Crystal  Symmetry  Functional  Bulk modulus B0 [GPa]  experiment
γ-cuprous bromide  F-43m  PET-OMAD-S (machine-learned potential)  54  bulk modulus 36.6 GPa (powder, high-pressure neutron diffraction)